Simulation summary

When CuSnSb2 (I-42d, #122) (+0.75% equibiaxial strain in (001)) is calculated with DFT-PBEsol, the volume per atom is 29.1 Å3/atom.
When NaBa2OsO6 (Fm-3m, #225) is calculated with DFT-r2SCAN, the volume per atom is 14.2 Å3/atom. Experimentally, it has a volume of 14.23 Å³/atom (diffraction).
We ran r2SCAN+U on K2FeO3 (Cmcm, #63) and found that its volume per atom is 15.2 Å3/atom.
When BaRh2GeAs (Fmm2, #42) is calculated with HISS, the volume per atom is 21.2 Å3/atom.